First-principles data

Task: estimate the r2SCAN+U result for MoKCs2F6 [Fm-3m].
Answer: constant-volume heat capacity at 50 K 94 J/(mol K), constant-volume heat capacity at 100 K 154 J/(mol K), constant-volume heat capacity at 200 K 205 J/(mol K), constant-volume heat capacity at 298 K 225 J/(mol K), constant-volume heat capacity at 600 K 243 J/(mol K) and constant-volume heat capacity at 1000 K 247 J/(mol K)

Task: estimate the r2SCAN result for InMg2AgS4 [I-42m].
Answer: constant-volume heat capacity at 50 K 53.6 J/(mol K), constant-volume heat capacity at 100 K 104.0 J/(mol K), constant-volume heat capacity at 200 K 160.0 J/(mol K), constant-volume heat capacity at 298 K 180.0 J/(mol K), constant-volume heat capacity at 600 K 194.4 J/(mol K) and constant-volume heat capacity at 1000 K 197.6 J/(mol K)

Q: What does r2SCAN give for CuLa4LiO8 [Cmmm]?
A: The constant-volume heat capacity at 50 K is 60 J/(mol K), the constant-volume heat capacity at 100 K is 146 J/(mol K), the constant-volume heat capacity at 200 K is 244 J/(mol K), the constant-volume heat capacity at 298 K is 288 J/(mol K), the constant-volume heat capacity at 600 K is 330 J/(mol K) and the constant-volume heat capacity at 1000 K is 343 J/(mol K).

Task: estimate the r2SCAN+rVV10 result for LaYIn2Se4 [P2/m].
Answer: constant-volume heat capacity at 50 K 106.4 J/(mol K), constant-volume heat capacity at 100 K 163.2 J/(mol K), constant-volume heat capacity at 200 K 188.8 J/(mol K), constant-volume heat capacity at 298 K 194.4 J/(mol K), constant-volume heat capacity at 600 K 198.4 J/(mol K) and constant-volume heat capacity at 1000 K 199.2 J/(mol K)

Q: What does r2SCAN give for FeMn2Ge5 [P-4n2]?
A: The constant-volume heat capacity at 50 K is 48.0 J/(mol K), the constant-volume heat capacity at 100 K is 118.4 J/(mol K), the constant-volume heat capacity at 200 K is 171.2 J/(mol K), the constant-volume heat capacity at 298 K is 185.6 J/(mol K), the constant-volume heat capacity at 600 K is 196.0 J/(mol K) and the constant-volume heat capacity at 1000 K is 198.4 J/(mol K).

Task: estimate the r2SCAN result for ε-Cu15Si4.
Answer: constant-volume heat capacity at 50 K 118 J/(mol K), constant-volume heat capacity at 100 K 276 J/(mol K), constant-volume heat capacity at 200 K 403 J/(mol K), constant-volume heat capacity at 298 K 439 J/(mol K), constant-volume heat capacity at 600 K 466 J/(mol K) and constant-volume heat capacity at 1000 K 471 J/(mol K)

Task: estimate the r2SCAN result for Hf3Ba4O10 [I4/mmm].
Answer: constant-volume heat capacity at 50 K 92 J/(mol K), constant-volume heat capacity at 100 K 199 J/(mol K), constant-volume heat capacity at 200 K 309 J/(mol K), constant-volume heat capacity at 298 K 357 J/(mol K), constant-volume heat capacity at 600 K 405 J/(mol K) and constant-volume heat capacity at 1000 K 416 J/(mol K)

Q: What does r2SCAN give for Ti4Ba2O9F2 [C2/m]?
A: The constant-volume heat capacity at 50 K is 49 J/(mol K), the constant-volume heat capacity at 100 K is 139 J/(mol K), the constant-volume heat capacity at 200 K is 269 J/(mol K), the constant-volume heat capacity at 298 K is 333 J/(mol K), the constant-volume heat capacity at 600 K is 396 J/(mol K) and the constant-volume heat capacity at 1000 K is 413 J/(mol K).

Task: estimate the r2SCAN+U result for HfVSi2O7 [C2].
Answer: constant-volume heat capacity at 50 K 23 J/(mol K), constant-volume heat capacity at 100 K 69 J/(mol K), constant-volume heat capacity at 200 K 141 J/(mol K), constant-volume heat capacity at 298 K 184 J/(mol K), constant-volume heat capacity at 600 K 241 J/(mol K) and constant-volume heat capacity at 1000 K 261 J/(mol K)

Task: estimate the r2SCAN result for Nb2Sr3Li6O11 [Pmma].
Answer: constant-volume heat capacity at 50 K 51 J/(mol K), constant-volume heat capacity at 100 K 161 J/(mol K), constant-volume heat capacity at 200 K 334 J/(mol K), constant-volume heat capacity at 298 K 422 J/(mol K), constant-volume heat capacity at 600 K 510 J/(mol K) and constant-volume heat capacity at 1000 K 535 J/(mol K)

Task: estimate the r2SCAN result for Ag2ThP2 [P-3m1].
Answer: constant-volume heat capacity at 50 K 49.5 J/(mol K), constant-volume heat capacity at 100 K 83.5 J/(mol K), constant-volume heat capacity at 200 K 110.0 J/(mol K), constant-volume heat capacity at 298 K 117.5 J/(mol K), constant-volume heat capacity at 600 K 123.0 J/(mol K) and constant-volume heat capacity at 1000 K 124.0 J/(mol K)

Q: What does r2SCAN+rVV10 give for Mn2BaSb2 [I4/mmm]?
A: The constant-volume heat capacity at 50 K is 57.5 J/(mol K), the constant-volume heat capacity at 100 K is 95.5 J/(mol K), the constant-volume heat capacity at 200 K is 116.0 J/(mol K), the constant-volume heat capacity at 298 K is 120.5 J/(mol K), the constant-volume heat capacity at 600 K is 123.5 J/(mol K) and the constant-volume heat capacity at 1000 K is 124.5 J/(mol K).
Experimentally, it has a heat capacity of 127 J/(mol K) (tetragonal ThCr2Si2-type, 300 K, PPMS calorimetry).

Task: estimate the r2SCAN result for TiMnIrGe [F-43m].
Answer: constant-volume heat capacity at 50 K 16.0 J/(mol K), constant-volume heat capacity at 100 K 50.8 J/(mol K), constant-volume heat capacity at 200 K 82.0 J/(mol K), constant-volume heat capacity at 298 K 90.8 J/(mol K), constant-volume heat capacity at 600 K 97.6 J/(mol K) and constant-volume heat capacity at 1000 K 98.8 J/(mol K)

Q: What does r2SCAN give for Ba2BiF8 [Imm2]?
A: The constant-volume heat capacity at 50 K is 72 J/(mol K), the constant-volume heat capacity at 100 K is 152 J/(mol K), the constant-volume heat capacity at 200 K is 224 J/(mol K), the constant-volume heat capacity at 298 K is 249 J/(mol K), the constant-volume heat capacity at 600 K is 267 J/(mol K) and the constant-volume heat capacity at 1000 K is 272 J/(mol K).

Task: estimate the r2SCAN result for LaYAs2O8 [I-4].
Answer: constant-volume heat capacity at 50 K 31 J/(mol K), constant-volume heat capacity at 100 K 94 J/(mol K), constant-volume heat capacity at 200 K 176 J/(mol K), constant-volume heat capacity at 298 K 221 J/(mol K), constant-volume heat capacity at 600 K 272 J/(mol K) and constant-volume heat capacity at 1000 K 289 J/(mol K)

Q: What does r2SCAN give for NiTiGe [Pnma]?
A: The constant-volume heat capacity at 50 K is 11.4 J/(mol K), the constant-volume heat capacity at 100 K is 37.2 J/(mol K), the constant-volume heat capacity at 200 K is 61.2 J/(mol K), the constant-volume heat capacity at 298 K is 68.1 J/(mol K), the constant-volume heat capacity at 600 K is 73.2 J/(mol K) and the constant-volume heat capacity at 1000 K is 74.1 J/(mol K).

Q: What does r2SCAN give for GaNi2Mg3 [Fd-3m]?
A: The constant-volume heat capacity at 50 K is 25.8 J/(mol K), the constant-volume heat capacity at 100 K is 81.0 J/(mol K), the constant-volume heat capacity at 200 K is 125.4 J/(mol K), the constant-volume heat capacity at 298 K is 138.0 J/(mol K), the constant-volume heat capacity at 600 K is 146.4 J/(mol K) and the constant-volume heat capacity at 1000 K is 148.8 J/(mol K).

Q: What does r2SCAN give for Li2SiF6 [P321]?
A: The constant-volume heat capacity at 50 K is 19.8 J/(mol K), the constant-volume heat capacity at 100 K is 60.3 J/(mol K), the constant-volume heat capacity at 200 K is 129.6 J/(mol K), the constant-volume heat capacity at 298 K is 167.4 J/(mol K), the constant-volume heat capacity at 600 K is 206.1 J/(mol K) and the constant-volume heat capacity at 1000 K is 217.8 J/(mol K).

Task: estimate the r2SCAN result for AlPd2Sr2 [Fdd2].
Answer: constant-volume heat capacity at 50 K 58.0 J/(mol K), constant-volume heat capacity at 100 K 95.5 J/(mol K), constant-volume heat capacity at 200 K 115.5 J/(mol K), constant-volume heat capacity at 298 K 120.0 J/(mol K), constant-volume heat capacity at 600 K 123.5 J/(mol K) and constant-volume heat capacity at 1000 K 124.5 J/(mol K)

Q: What does r2SCAN give for CuBiO3 [Pnma]?
A: The constant-volume heat capacity at 50 K is 22.0 J/(mol K), the constant-volume heat capacity at 100 K is 46.5 J/(mol K), the constant-volume heat capacity at 200 K is 78.5 J/(mol K), the constant-volume heat capacity at 298 K is 97.0 J/(mol K), the constant-volume heat capacity at 600 K is 116.0 J/(mol K) and the constant-volume heat capacity at 1000 K is 121.5 J/(mol K).

Task: estimate the r2SCAN result for AlCdNaF6 [Pnma].
Answer: constant-volume heat capacity at 50 K 35.1 J/(mol K), constant-volume heat capacity at 100 K 88.2 J/(mol K), constant-volume heat capacity at 200 K 154.8 J/(mol K), constant-volume heat capacity at 298 K 185.4 J/(mol K), constant-volume heat capacity at 600 K 213.3 J/(mol K) and constant-volume heat capacity at 1000 K 220.5 J/(mol K)

Q: What does r2SCAN give for MgGaRhO4 [P4122]?
A: The constant-volume heat capacity at 50 K is 9.8 J/(mol K), the constant-volume heat capacity at 100 K is 37.8 J/(mol K), the constant-volume heat capacity at 200 K is 94.5 J/(mol K), the constant-volume heat capacity at 298 K is 127.4 J/(mol K), the constant-volume heat capacity at 600 K is 160.3 J/(mol K) and the constant-volume heat capacity at 1000 K is 169.4 J/(mol K).

Task: estimate the r2SCAN+U result for CdV2P4O14 [P-1].
Answer: constant-volume heat capacity at 50 K 50 J/(mol K), constant-volume heat capacity at 100 K 134 J/(mol K), constant-volume heat capacity at 200 K 258 J/(mol K), constant-volume heat capacity at 298 K 336 J/(mol K), constant-volume heat capacity at 600 K 449 J/(mol K) and constant-volume heat capacity at 1000 K 494 J/(mol K)

Q: What does r2SCAN give for α-V2Mg2O7 [P2_1/c]?
A: The constant-volume heat capacity at 50 K is 18 J/(mol K), the constant-volume heat capacity at 100 K is 69 J/(mol K), the constant-volume heat capacity at 200 K is 151 J/(mol K), the constant-volume heat capacity at 298 K is 195 J/(mol K), the constant-volume heat capacity at 600 K is 246 J/(mol K) and the constant-volume heat capacity at 1000 K is 264 J/(mol K).
Experiment gives V2Mg2O7 (phase not stated) a heat capacity of 48.63 cal/(mol K) (298 K).